When trigonal silver dicyanamide [P3121] (uniaxial [1-100] strain of +3%, laterally clamped) is calculated with DFT-HSE06, the calculated band gap is 4.58 eV.
When C9H10CoO9 [P-1] is calculated with DFT-HSE06, the calculated band gap is 3.68 eV.
We ran DFT-HSE06 on ordered CuIn0.5Ga0.5O2 [P-3m1] and found that its calculated band gap is 1.87 eV.
We ran DFT-r2SCAN on Cu3Sc2InO6 [C2/m] and found that its calculated band gap is 2.10 eV.
We ran DD-RSH-CAM with spin-orbit coupling on AgCd2AlO4 [I-42m] and found that its calculated band gap is 2.43 eV.
We ran DD-RSH-CAM with spin-orbit coupling on strontium aluminate [C2] and found that its calculated band gap is 8.25 eV. In the lab, SrAl2O4 (P21) shows a band gap of 6.5 eV.
We ran DFT-HSE06 on TlCu3Se2(110) surface [C2/m] (11.1 Å thick film) and found that its calculated band gap is 1.72 eV.
When Ca5MgTe6 [C2/m] is calculated with DFT-HSE06, the calculated band gap is 2.37 eV.
When FeRuPtAl [F-43m] is calculated with DFT-r2SCAN, the calculated band gap is 0.00 eV.
We ran DFT (LDA) on Au3Cu(110) surface [Pmmm] (8.1 Å thick film) and found that its calculated band gap is 0.00 eV. Experiment gives bulk Au3Cu (ordered L1_2, Pm-3m) a band gap of 0 eV (metallic, no gap).
When HfRh2Zn [Fm-3m] (at the lattice parameters of HfAu2Zn) is calculated with DFT-HSE06, the calculated band gap is 0.00 eV.
When Cs2BaSn2S4(010) surface [C2/m] (6.2 Å thick film) is calculated with HISS, the calculated band gap is 2.62 eV.
When KMgAsCl6 [P312] is calculated with PBEsol+D3, the calculated band gap is 3.46 eV.
When NbAu2 [P6/mmm] (under an applied pressure of 8 GPa) is calculated with DFT-PBEsol, the calculated band gap is 0.00 eV.
We ran DFT-HSE06 on Mg3Sc2UN6 [C2/m] and found that its calculated band gap is 2.73 eV.
We ran PBEsol+DMFT on LaRh2Li4 [I4/mmm] and found that its calculated band gap is 0.00 eV.
We ran DFT-r2SCAN on TiTcO4 [P21/c] and found that its calculated band gap is 0.54 eV.
When ErCo(CN)6 [P63/mmc] is calculated with DFT-HSE06 (remark: 4f levels left out), the calculated band gap is 6.14 eV.
We ran evGW0@r2SCAN on Rb2MgIBr3 [C2/m] and found that its calculated band gap is 5.94 eV.
When Nb2Ta [C2/m] (uniaxial [100] strain of +1.5%, laterally clamped) is calculated with r2SCAN+SOC, the calculated band gap is 0.00 eV.
We ran HSE06+D3(BJ) on iodine pentafluoride [Cmc21] and found that its calculated band gap is 6.60 eV.
When MgTlBi [F-43m] is calculated with HSEsol, the calculated band gap is 0.48 eV.
We ran rVV10 on C4H10N12O8 [C2/c] (under an applied pressure of 1.5 GPa) and found that its calculated band gap is 2.81 eV.
We ran HISS+SOC on Al2ScZn [F-43m] (at the lattice parameters of Mg2ScZn) and found that its calculated band gap is 0.00 eV.